DFT results

## wurtzite zinc sulfide, +0.5% uniaxial strain along [0001]
DFT-PBEsol results
K_0: 79 GPa
measured: unstrained ZnS (P63mc): bulk modulus = 76.4 GPa (single crystal)

## IrAg3 [Pm-3m, cubic]
DFT-PBEsol results
K_0: 165 GPa